Calculated properties

r²SCAN+rVV10 gives C6H12CaO14P2 in P-1 an average volume of calcium atoms by Bader partitioning of 12.0 Å3, an average volume of hydrogen atoms by Bader partitioning of 2.9 Å3, an average volume of carbon atoms by Bader partitioning of 8.5 Å3, an average volume of phosphorus atoms by Bader partitioning of 2.9 Å3 and an average volume of oxygen atoms by Bader partitioning of 16.7 Å3.
As measured, PtS2 (P-3m1) has a thermal conductivity of 85.6 W/(m K) (film, 4 nm, in the basal plane, 295 K, optothermal Raman). r²SCAN+rVV10 gives PtS2 in P-3m1 a lattice thermal conductivity along the a axis at 300 K from the Boltzmann transport equation with r2SCAN of 126.77 W/(m K), a κ_lat,b (300 K, BTE, r2SCAN) of 126.77 W/(m K), a phonon thermal conductivity along the c axis at 300 K from r2SCAN Boltzmann transport calculations of 4.18 W/(m K), a Λ_50 at 300 K (phonon BTE, r2SCAN) of 191.2 nm, an average lattice thermal conductivity κ_L at 300 K without isotope scattering (Boltzmann transport equation, r2SCAN) of 88.11 W/(m K) and a four-phonon (4ph) share of scattering among the phonons responsible for heat transport at 300 K from the Peierls–Boltzmann equation in r2SCAN of 3.9 %.